Task: estimate the r²SCAN+rVV10 shifted to the HSE06 gap result for Au2SnF8 (space group P-1).
Answer: calculated excess of the optical onset over the energy gap 0.03 eV, energy at which direct absorption first reaches 10 per micrometre 3.16 eV, direct-transition absorption coefficient α(589 nm) 0.00 per μm and ideal solar cell efficiency η (thickness L = 0.5 μm, direct absorption) 3.2 %

Task: estimate the r²SCAN+rVV10 with HSE06 band edges result for As vacancy in chalcopyrite InAlAs2 (space group I-42d) (remark: further charges may be stable).
Answer: E<sub>ZPL</sub> (hole capture, initial charge -1) 1.15 eV, structural relaxation energy after a defect of charge -1 captures a hole 0.49 eV, avg. phonon energy (h⁺ capture at q = -1) 16 meV, crossing-point barrier for nonradiative multiphonon hole capture by the center in charge state -1 0.22 eV, emission peak energy for radiative hole capture in charge state -1 0.65 eV and PL FWHM (300 K, hole capture, initial charge -1) 0.38 eV

Q: What does DFT (PBEsol) give for TaNbSe<sub>8</sub> (space group P422)?
A: The E<sub>form</sub> is -0.57 eV per atom.

Q: What does r²SCAN+rVV10 give for MoTeSe (space group P-6m2)?
A: The calculated direct gap E<sub>g</sub>,dir with spin-orbit coupling included is 0.42 eV.

Q: What does r2SCAN meta-GGA give for the (1 1 -2) surface of La<sub>5</sub>Pd<sub>2</sub>O<sub>12</sub> (space group C2/m) (outermost layer O, subsurface PdO<sub>4</sub>, O and 5 La)?
A: The vertical relaxation of surface oxygen (negative towards the centre of the slab) is -0.09 Å.

Q: What does r2SCAN meta-GGA give for Pd<sub>3</sub>PtAu<sub>4</sub> (space group I4/mmm)?
A: The shortest Pd–Au bond length is 2.83 Å and the shortest Pd–Pt bond length is 2.84 Å.

Q: What does r²SCAN+U+rVV10 give for Cs2CuVCl6 (space group P-3m1)?
A: The N<sub>V</sub> (300 K) is 1.3e+21 per cm³, the energy separation to the next valence band of the same spin is 0.00 eV and the depth of the opposite-spin valence-band top below the VBM is 0.11 eV.

Q: What does r2SCAN meta-GGA give for CdIn<sub>4</sub>Sb<sub>4</sub>S (space group Imm2)?
A: The shear elastic modulus is 21 GPa and the E-modulus is 55 GPa.

Task: estimate the r²SCAN+rVV10 result for CsNaNpBr<sub>6</sub> (space group P-31c).
Answer: electron mass m* in the basal (ab) plane 42 m₀ and m<sub>e</sub>* along c 42 m₀

Q: What does r2SCAN meta-GGA give for Ba<sub>2</sub>Au<sub>5</sub>In<sub>3</sub> (space group P-4m2)?
A: The D(E<sub>F</sub>) with spin-orbit interaction is 0.34 per eV per atom.

Task: estimate the r2SCAN meta-GGA result for Sc<sub>2</sub>ZrCu (space group P4/mmm).
Answer: compression modulus 80 GPa

Q: What does GFN1-xTB (tight binding) give for rhombohedral graphite (C) (space group R-3m) (+1.5% uniaxial strain along [11-20])?
A: The cell volume per atom is 8.6 Å³ per atom.
When unstrained C (R-3m) is measured, the volume is 8.74 Å³/atom (diffraction).

Q: What does r2SCAN meta-GGA give for CrNi<sub>2</sub>Rh<sub>5</sub> (space group I4/mmm)?
A: The normalized volume derivative of the magnetic moment, (V/M)(dM/dV) is 1.92 and the bulk modulus under hydrostatic loading is 231 GPa.

Q: What does r²SCAN+rVV10 give for MoO3-II (space group P21/m) (at 300 K)?
A: The median group velocity of heat-carrying phonons along the direction of highest thermal conductivity is 3.0 km s⁻¹ and the median phonon lifetime (heat-carrying modes, κ<sub>max</sub> direction) is 6.0 ps.

Q: What does r²SCAN+U give for Sr<sub>2</sub>MnO<sub>4</sub> (space group P2<sub>1</sub>/c)?
A: The electric field gradient V<sub>zz</sub> at Mn is 5.15 ×10²¹ V/m², the Mn quadrupolar asymmetry parameter η<sub>Q</sub> is 0.70, the Mn quadrupolar coupling constant C<sub>Q</sub> (absolute value) is 41.1 MHz and the highest nuclear quadrupole resonance frequency of manganese is 11.4 MHz.

Task: estimate the HSE06 + SOC result for AsSe2 (space group C2/m).
Answer: intrinsic conductivity normalised by the relaxation time τ at 600 K 0.00032 ×10¹⁸ per Ω m s and intrinsic conductivity normalised by the relaxation time τ at 900 K 0.019 ×10¹⁸ per Ω m s

Task: estimate the r²SCAN+rVV10 result for Li<sub>2</sub>AlBr<sub>5</sub> (space group Pnnm).
Answer: E<sub>form</sub> -1.46 eV per atom

Task: estimate the HSE06 + SOC result for holes in HfSnO4 (space group I41md).
Answer: largest ratio of power factor to scattering time at 300 K 5.3 ×10¹⁰ W/(m K² s), largest ratio of power factor to scattering time at 600 K 14 ×10¹⁰ W/(m K² s) and largest ratio of power factor to scattering time at 900 K 24 ×10¹⁰ W/(m K² s)

Task: estimate the r²SCAN+rVV10 result for ZrTe<sub>3</sub> (space group P2<sub>1</sub>/m).
Answer: shear elastic modulus 18.6 GPa, E-modulus 47.0 GPa, Poisson's ratio 0.26, ρ 6.67 g/cm3, bulk modulus under hydrostatic loading 31.2 GPa and elastic anisotropy (universal index) 2.2
In the lab, it shows a density of 6970 kg/m³, or 6.97 g/cm³.

Q: What does r²SCAN+rVV10 give for Fm-3m Cu(110) on Fm-3m ZrO2(110) (remark: this method failed a lab check: work of separation)?
A: The work of separation (WoS) is 1.92 J m-2.

Task: estimate the r2SCAN meta-GGA result for Mg<sub>3</sub>Ag<sub>2</sub>Zn<sub>3</sub> (space group Pmmm).
Answer: plasma energy ħω_p 7.51 eV, rms electron group velocity at E<sub>F</sub> 12.3 ×10⁵ m/s, ρ·λ 11.1 ×10⁻¹⁶ Ω m², smallest principal plasma frequency 6.97 eV, largest intraband plasma frequency 7.98 eV and resistivity × MFP along the best axis 10.1 ×10⁻¹⁶ Ω m²

Task: estimate the r²SCAN + SOC result for MnNi<sub>6</sub>Pt<sub>12</sub> (space group R-3).
Answer: magnetic anisotropy constant K 0.22 MJ/m³, E<sub>MAE</sub> 0.051 meV per magnetic atom and spin magnetization 0.59 T

Task: estimate the r2SCAN meta-GGA result for Au<sub>2</sub>In<sub>3</sub>Sn (space group R3m).
Answer: C<sub>11</sub> 96.6 GPa, C<sub>12</sub> 57.7 GPa, C<sub>13</sub> 54.7 GPa, C<sub>33</sub> 97.4 GPa, C<sub>44</sub> 19.0 GPa and C<sub>14</sub> -2.2 GPa

Q: What does r2SCAN meta-GGA give for SrNbON (space group P6<sub>3</sub>mc)?
A: The E<sub>form</sub> is -1.81 eV per atom.

Q: What does r²SCAN with HSE06's shift give for 24PbO–17TiO<sub>2</sub>–59TeO<sub>2</sub> glass (mol%) (remark: a learned potential made the glass)?
A: The calculated Tauc gap is 3.480 eV and the n(633 nm) is 2.236.

Task: estimate the PET-OMAD-S (machine-learned potential) result for CaTe2 (space group I4/mcm).
Answer: min. optical phonon freq. at Γ (imag. as negative) 29.64 cm^-1

Task: estimate the HSE06 hybrid DFT result for BaSrCa<sub>2</sub>Cu (space group P4/mmm).
Answer: calculated bandgap energy 0.00 eV

Task: estimate the r²SCAN+D3(BJ) result for CdHgZn<sub>2</sub>S<sub>4</sub> (space group I-42m) (on the lattice of MgHgZn2S4).
Answer: min. optical phonon freq. at Γ (imag. as negative) 45.17 cm^-1, mean high-frequency relative permittivity 6.130 and n<sub>∞</sub> (orientational average) 2.476

Task: estimate the r²SCAN+rVV10 result for As<sub>39</sub>Ge<sub>24</sub>Se<sub>37</sub> glass (remark: a learned potential made the glass).
Answer: electronic dielectric constant ε<sub>el</sub> 10.2 and static dielectric constant (electronic + ionic) 14.5

Q: What does r²SCAN and r²SCAN+rVV10 give for C<sub>5</sub>H<sub>11</sub>KO<sub>8</sub>S (space group P2<sub>1</sub>)?
A: The static ε<sub>r</sub> is 4.5.

Q: What does r²SCAN+rVV10 give for cubic Ag(100)/rhombohedral Ca<sub>2</sub>AsI(10-14), lattice match 3?
A: The minimum distance across the interface d<sub>min</sub> is 2.61 Å and the interface dipole Δ is 1.06 eV.

Task: estimate the HSE06 hybrid DFT result for Ca2MnAlS5 (space group Cmc2_1).
Answer: calculated minimum direct energy gap 0.71 eV